Computed values

amorphous Tm2O3 on Si was studied in dielectric-dependent PBE0 (remark: a learned potential made the glass; this method failed its lab check; 4f levels left out), where its theoretical insulator gap equals 5.656 eV.

SrCrO4 in I41/amd was studied in r2SCAN, where its r2SCAN gap without the coupling equals 2.76 eV. Measurements on SrCrO4 (P21/c) find a band gap of 2.44 eV (powder, UV-visible diffuse reflectance).

Within PET-OMat, harmonic, on a structure that the potential relaxed and DFT didn't, NbOF in P2/m is found to have a lowest optical phonon at Γ (negative if imaginary) by a learned potential of 36 cm⁻¹, a highest phonon at Γ without the LO shift by a learned potential of 595 cm⁻¹, a lowest phonon among the waves that double the cell (negative if imaginary) by a learned potential of -19 cm⁻¹, a most imaginary phonon (negative, or 0 if there is none) by a learned potential of -19 cm⁻¹ and a top of the phonon spectrum by a learned potential of 644 cm⁻¹.

KNb6Te8 in P-3 was studied in r2SCAN+rVV10, where its net magnetic moment equals 0.00 μB/atom.

Within r2SCAN+rVV10, CuAlF6 in R-3 is found to have a net magnetic moment of 0.25 μB/atom.

Within r2SCAN, a (001)-oriented surface of SrRh2Si2 in I4/mmm is found to have a surface energy of 1.10 J/m2.

K3Sc2InO6 in C2/m was studied in r2SCAN, where its mean electron effective mass equals 0.52 m_e.

Within r2SCAN, Ru2ZrIn in Fm-3m is found to have a reflectance (450 nm) of 47 %, a reflectance (550 nm) of 45 %, a reflectance (633 nm) of 56 % and a reflectance (650 nm) of 55 %.

HfZrRhPd in F-43m was studied in r2SCAN, where its states at the Fermi level per eV per atom of its element (Hf 5d) equals 0.90, its states at the Fermi level per eV per atom of its element (Zr 4d) equals 1.08, its states at the Fermi level per eV per atom of its element (Rh 4d) equals 0.52 and its states at the Fermi level per eV per atom of its element (Pd 4d) equals 0.31.

Within r2SCAN+rVV10, SrZnAsI in R-3m is found to have an electron density of states mass of 0.42 m_e, an effective density of conduction states at 300 K of 6.7e+18 per cm³, a distance to the next conduction band of 1.00 eV, a hole mass of 0.81 m_e, a hole density of states mass of 1.8 m_e and an effective density of valence states at 300 K of 6.3e+19 per cm³.

Ti3NbGe2C2 in P3m1 was studied in r2SCAN, where its permittivity at 633 nm (ε1) equals 2.4 and its permittivity at 633 nm (ε2) equals 17.

Ag2NiF5 in Pbam was studied in r2SCAN+U, where its field gradient Vzz (Ag) equals -11.6 ×10²¹ V/m², its field gradient's asymmetry (Ag) equals 0.20, its field gradient Vzz (Ni) equals 0.66 ×10²¹ V/m², its field gradient's asymmetry (Ni) equals 0.80, its quadrupole coupling size (Ni) equals 2.59 MHz and its highest NQR line (Ni) equals 1.43 MHz.

Within r2SCAN+rVV10, a (101)-oriented surface of ordered Mg0.5Cd0.5Te0.75Se0.25 in C2 is found to have a surface ionization energy of 5.94 eV.

Sr3Ir2In3 in C2/m was studied in r2SCAN, where its plasma frequency equals 3.21 eV, its rms Fermi velocity equals 5.14 ×10⁵ m/s, its resistivity times mean free path equals 26.2 ×10⁻¹⁶ Ω m², its lowest plasma frequency equals 1.94 eV, its highest plasma frequency equals 3.95 eV and its resistivity times mean free path along best axis equals 16.8 ×10⁻¹⁶ Ω m².

Within HSE06, ordered Cd0.25Hg0.5Zn0.25Te in Pm (remark: doubtful: it includes the strain energy of another functional's geometry) is found to have an energy of mixing from Cd3ZnTe4 and Hg3ZnTe4 in the Pm structure of 1.138 meV/atom.

Within r2SCAN+U shifted to the HSE06 gap, Mn2CrO4 in P-1 is found to have a theoretical onset above band gap of 0.20 eV, an onset of direct absorption at 10 per μm of 3.26 eV, a direct absorption at 589 nm of 0.00 per μm and an efficiency of an ideal solar cell 0.5 μm thick by direct absorption of 11.9 %.

Sc3RhIn3Ge2 in P-62m was studied in r2SCAN, where its states at the Fermi level per eV per atom of its element (Sc 3d) equals 0.61, its states at the Fermi level per eV per atom of its element (Rh 4d) equals 0.21, its states at the Fermi level per eV per atom of its element (In 5s) equals 0.012, its states at the Fermi level per eV per atom of its element (In 5p) equals 0.14, its states at the Fermi level per eV per atom of its element (Ge 4s) equals 0.015 and its states at the Fermi level per eV per atom of its element (Ge 4p) equals 0.061.

Within PET-OMat-S (machine-learned potential), ordered Sc3Ag2Al0.5In0.5 in I4/mmm is found to have a lowest optical phonon at the zone centre (negative if imaginary) of 43.69 cm⁻¹.

Within r2SCAN, cobalt monotelluride in P63/mmc is found to have a density of states within about 0.4 eV of the Fermi level of 0.774 states/eV per atom.

Within PET-OMat-S (machine-learned potential), Al2BP2As in I-4m2 is found to have a lowest optical phonon at the zone centre (negative if imaginary) of 99.44 cm⁻¹, a mean lattice thermal conductivity at 300 K of 25.36 W/(m K), a lattice thermal conductivity across the c axis at 300 K of 29.70 W/(m K) and a mean lattice thermal conductivity at 300 K with a single isotope of each element of 25.48 W/(m K).

Within r2SCAN+rVV10, ZrPt4S7Se3 in P3m1 (-0.8% biaxial strain in the (0001) plane) is found to have a strain normal to the (0001) plane of 1.377 %.

Within HSE06+SOC, TiIrZnAl in F-43m is found to have a undoped conductivity over relaxation time (600 K) of 0.016 ×10¹⁸ per Ω m s and a undoped conductivity over relaxation time (900 K) of 0.32 ×10¹⁸ per Ω m s.

Electrons in AgCu2PS4 in I-42m was studied in r2SCAN+SOC, where its Seebeck coefficient at 300 K (doping 1e+18 per cm³) equals -323 μV/K, its Seebeck coefficient at 300 K (doping 1e+19 per cm³) equals -154 μV/K, its Seebeck coefficient at 300 K (doping 1e+20 per cm³) equals -108 μV/K and its Seebeck coefficient at 300 K (doping 1e+21 per cm³) equals -55 μV/K.

Within r2SCAN+U, a (331)-oriented surface of Tl2Ni2O7 in Fd-3m (no spin) (remark: may be polar) is found to have a surface energy of 1.29 J/m2.